Calculated properties

Ta2WZn [No. 225]
functional: DFT (r2SCAN)
calculated band gap: 0.00 eV

La2NiIr4Ga3 [No. 115]
functional: DFT (r2SCAN)
calculated band gap: 0.00 eV

C22H10N8PtS8 [No. 2]
functional: hybrid DFT (HSE06)
calculated band gap: 0.87 eV

LiBaYTe3 [No. 63]
functional: hybrid DFT (HSE06)
calculated band gap: 1.56 eV

V5WRu4 [No. 123], (110) surface, 6.3 Å film
functional: r2SCAN+SOC
calculated band gap: 0.00 eV

langasite-type Ba3Ga3TaSi2O14
functional: hybrid DFT (HSE06)
calculated band gap: 5.63 eV

Ba4PdAu [No. 15]
functional: r2SCAN+rVV10
calculated band gap: 0.00 eV

InGa3NP2As [No. 25], -1.5% biaxial strain in the (001) plane
functional: CAM-B3LYP
calculated band gap: 3.18 eV

BaLuLiTe3 [No. 11]
functional: r2SCAN0
calculated band gap: 2.45 eV

Sc2HfIr3 [No. 65]
functional: DFT (r2SCAN)
calculated band gap: 0.00 eV

Ta5Mo [No. 164]
functional: HSEsol+SOC
calculated band gap: 0.00 eV

LiTaCoGa [No. 216], (110) surface, 6.2 Å film
functional: DFT (PBEsol)
calculated band gap: 0.00 eV

KZnBP2O8 [No. 15]
functional: hybrid DFT (HSE06)
calculated band gap: 6.85 eV

GaAl3O6 [Cm]
functional: hybrid DFT (HSE06)
calculated band gap: 5.71 eV
observed: GaAl3O6 (alloy, R-3c): band gap 7.88 eV (film, XPS energy-loss onset)

Pt2P3N [No. 4]
functional: hybrid DFT (HSE06)
calculated band gap: 0.79 eV

ordered W0.25Mo0.75N [No. 36]
functional: DFT (r2SCAN)
calculated band gap: 0.00 eV

SmYNCl3 [C2/m]
functional: hybrid DFT (HSE06)
remark: 4f levels left out
calculated band gap: 3.07 eV

NaAlHfPbO6 [No. 146]
functional: DFT (PBEsol)
calculated band gap: 1.73 eV

BeAl2SiO6 [No. 64]
functional: DFT (r2SCAN)
calculated band gap: 6.80 eV

Ac3O4Br [No. 63]
functional: hybrid DFT (HSE06)
calculated band gap: 4.27 eV

ZrPdGe [No. 62]
functional: r2SCAN+SOC
calculated band gap: 0.00 eV

Ba3Fe2PdO9 [No. 164]
functional: hybrid DFT (HSE06)
calculated band gap: 0.00 eV

YMoN3 [No. 15]
functional: hybrid DFT (HSE06)
calculated band gap: 2.98 eV

BaCa2P2 [No. 164], (10-11) surface, 14.5 Å film
functional: DFT (PBEsol)
calculated band gap: 1.37 eV